Simulation summary

emplectite (CuBiS₂), P = 1.5 GPa | PET-MAD-S 1.6 (machine-learned potential) | directionally averaged lattice thermal conductivity κ_L at 300 K 2.535 W/(m·K) | isotopically pure lattice thermal conductivity κ_pure at 300 K, averaged over x, y and z 2.540 W/(m·K); vs experiment: CuBiS2 (Pnma) at ambient pressure: thermal conductivity = 0.5 W/(m K) (300 K)